| crystal | space group | case | method | remark | result | measured |
|---|---|---|---|---|---|---|
| Zn4MnS5 | Cm | - | r²SCAN | - | average net Bader charge per Zn atom 0.97 e; average net Bader charge per Mn atom 1.22 e; average net Bader charge per S atom -1.02 e | - |
| Hg2BeTe3 | P-3m1 | - | PET-OMat-S (machine-learned potential) | - | mean atomic volume 25.8 A^3/atom | - |
| Y4Ag3Cd | P4/mmm | - | r²SCAN | - | E_form -0.37 eV per atom | - |
| NaCaHgSb | F-43m | - | PET-OMAD-S (machine-learned potential) | - | mean atomic volume 26.0 A^3/atom | - |
| Ba2SrLaSe4 | P2/m | - | r2SCAN+rVV10 | - | K0 50 GPa | - |
| ScZrIn2 | Cmmm | - | r²SCAN | - | Drude plasma energy ħΩ_p 3.39 eV; root-mean-square Fermi velocity 4.39 ×10⁵ m/s; product of electrical resistivity ρ and carrier mean free path λ 20.7 ×10⁻¹⁶ Ω m²; smallest principal plasma frequency 2.21 eV; largest principal plasma frequency 4.17 eV; electrical resistivity times electron mean free path (ρ·λ) for transport along the best axis 13.5 ×10⁻¹⁶ Ω m² | - |
| Cu2ZrSe2S | C2/m | holes | r2SCAN + spin-orbit coupling | The undoped crystal's own electrons and holes change the coefficient by 10 μV/K or more up to 10¹⁸ per cm³ at 600 K and up to 10¹⁹ at 900 K, and the second set's often at heavier doping and lower temperature too. Those values hang on the gap, and on giving electrons and holes the same relaxation time. r2SCAN usually makes a gap too narrow | thermoelectric power (TEP) at room temperature with doping of 1e+18 per cubic centimetre 488 μV/K; thermoelectric power (TEP) at room temperature with doping of 1e+19 per cubic centimetre 295 μV/K; thermoelectric power (TEP) at room temperature with doping of 1e+20 per cubic centimetre 141 μV/K; thermoelectric power (TEP) at room temperature with doping of 1e+21 per cubic centimetre 70 μV/K | - |
| TlInF2 | P4mm | - | r2SCAN+rVV10 | - | E above hull 44 meV atom⁻¹; cohesive energy 3.59 eV per atom; density ρ 7.35 g/cm³; formation enthalpy with spin-orbit coupling -1.856 eV per atom | - |
| K4MgCl6 | R-3c | - | r2SCAN+rVV10 | - | K 3p orbital occupancy per atom 6.0; band center ε_3p − E_VBM of occupied K states -11.07 eV; Cl 3p orbital occupancy per atom 5.8; band center ε_3p − E_VBM of occupied Cl states -0.88 eV | - |
| Cs2NpF7 | C2/c | - | r2SCAN+U | - | E_form -3.41 eV per atom | - |
| Na4Si2Te5 | P-1 | - | r2SCAN+rVV10 | - | Si 3p orbital occupancy per atom 2.5; Te 5s orbital occupancy per atom 1.8; band center ε_5s − E_VBM of occupied Te states -10.35 eV; Te 5p orbital occupancy per atom 4.7; band center ε_5p − E_VBM of occupied Te states -1.68 eV | - |
| LiCuInAlTe4 | I-4 | - | PBEsol | - | lowest zone-centre optic mode frequency (negative when imaginary) 47.42 1/cm | - |
| a-In0.76Ge0.24O1.62 | - | - | r²SCAN | a learned potential made the glass | static dielectric constant ε0 14.988 | - |
| ZrTaNb6 | Amm2 | - | r²SCAN | - | calculated band gap Eg 0.00 eV | - |
| monoclinic ZrO2 | P21/c | - | rigid-ion Morse (force field) | - | mean atomic volume 11.8 A^3/atom | volume = 11.88 Å³/atom (diffraction) |
| TiSn3S6Se2 | R-3m | - | GW (G0W0 from r2SCAN) | - | calculated band gap Eg 1.14 eV | - |
| HfNbMo | Imma | - | r²SCAN | - | Drude plasma energy ħΩ_p 4.59 eV; root-mean-square Fermi velocity 3.92 ×10⁵ m/s; product of electrical resistivity ρ and carrier mean free path λ 10.5 ×10⁻¹⁶ Ω m²; smallest principal plasma frequency 4.32 eV; largest principal plasma frequency 5.06 eV; electrical resistivity times electron mean free path (ρ·λ) for transport along the best axis 9.08 ×10⁻¹⁶ Ω m² | - |
| La2ZnSn2 | C2/m | - | r²SCAN | - | real part of the dielectric function at 633 nm 6.7; ε″(633 nm) 21 | - |
| ScCo2NiB | P4/mmm | - | r²SCAN | - | unscreened intraband plasma energy 1.89 eV; smallest eigenvalue of the unscreened plasma frequency tensor 1.84 eV; lowest plasmon energy 16.20 eV; opaque-surface solar absorptance α_sol 47 %; visible transmittance T_vis at a film thickness of 10 nm 22 %; spectral width of the hyperbolic regime 0.00 eV | - |
| tetragonal Si3Ge(112) [diamond structure (110)] deposited on orthorhombic Sr2Ta2O7(010) | - | - | r2SCAN+rVV10 | - | work of separation 1.03 J/m^2; shortest interatomic distance across the interface 1.76 Å; potential step due to the interface dipole 1.67 eV | - |
| Pt3Ga7 | Im-3m | holes | r2SCAN + spin-orbit coupling | The undoped crystal's own electrons and holes change the coefficient by 10 μV/K or more up to 10²¹ per cm³ at 300 K, up to 10²¹ at 600 K and up to 10²¹ at 900 K, and the second set's often at heavier doping and lower temperature too. Those values, of which some even have their sign reversed, hang on the overlap, and on giving electrons and holes the same relaxation time. HSE06 gives these bands no gap | thermoelectric power (TEP) at room temperature with doping of 1e+18 per cubic centimetre -1 μV/K; thermoelectric power (TEP) at room temperature with doping of 1e+19 per cubic centimetre -1 μV/K; thermoelectric power (TEP) at room temperature with doping of 1e+20 per cubic centimetre -1 μV/K; thermoelectric power (TEP) at room temperature with doping of 1e+21 per cubic centimetre -2 μV/K | - |
| MgCd3Se4 | P-43m | F at the Se position, in the growth limit that most favours this defect | r2SCAN+rVV10 with HSE06 band edges | further charges may be stable | defect formation energy E^f for a mid-gap Fermi level 1.55 eV | - |
| PbHgI2 | R3m | - | r2SCAN+rVV10 | - | basal-plane hole effective mass 0.61 m0; hole effective mass along c 0.41 m0 | - |
| Mg2MnNbO6 | P1 | 600 K | r2SCAN+U | - | frequency ω at which the normalized cumulative κL reaches 50% 83 1/cm; frequency ω at which the normalized cumulative κL reaches 90% 254 1/cm | - |
| GdVO4 | P4/nbm | under uniaxial strain of -3% in the [110] direction | optB86b-vdW+U+SOC | - | calculated band gap Eg 2.32 eV | - |
| C27H33N3O5 | P1 | - | r2SCAN+rVV10 shifted to the HSE06 gap | - | optical absorption edge at 1 μm⁻¹ (direct transitions only) 3.83 eV; calculated absorption edge offset above Eg 0.00 eV; optical absorption edge at 10 μm⁻¹ (direct transitions only) 3.83 eV; α_dir(589 nm) 0.00 per μm; η_max of an ideal 0.5 μm thick solar cell (direct transitions only) 0.2 % | - |
| K2VBr2Cl4 | I4/m | - | r2SCAN+U+rVV10 | - | net spin moment 0.11 μB per atom | - |
| Sr2Ir3PdGa4 | P-4m2 | - | r²SCAN | - | elastic stiffness constant C11 162 GPa; elastic stiffness constant C12 72.9 GPa; elastic stiffness constant C13 106 GPa; elastic stiffness constant C33 164 GPa; elastic stiffness constant C44 41.6 GPa; elastic stiffness constant C66 34.7 GPa | - |
| Ir | P63/mmc | - | r²SCAN | - | L* (CIELAB colour) 89; CIELAB a* (+ red, − green) 3; CIE 1976 b* coordinate 2; C* 4 | - |
| In2ZrF6 | C2/m | - | r2SCAN+rVV10 | - | density ρ 4.41 g/cm³ | - |
| C22H30N12O8Zn | P-1 | - | r2SCAN+rVV10 | - | Zn 3d orbital occupancy per atom 10; band center ε_3d − E_VBM of occupied Zn states -4.09 eV; C 2p orbital occupancy per atom 2.7; band center ε_2p − E_VBM of occupied C states -5.23 eV; O 2p orbital occupancy per atom 4.9; band center ε_2p − E_VBM of occupied O states -3.64 eV | - |
| MgGeSb2 | I-42d | electrons | HSE06 + spin-orbit coupling | - | thermoelectric power (TEP) at 600 K with doping of 1e+18 per cubic centimetre -585 μV/K; thermoelectric power (TEP) at 600 K with doping of 1e+19 per cubic centimetre -392 μV/K; thermoelectric power (TEP) at 600 K with doping of 1e+20 per cubic centimetre -222 μV/K; thermoelectric power (TEP) at 600 K with doping of 1e+21 per cubic centimetre -86 μV/K | - |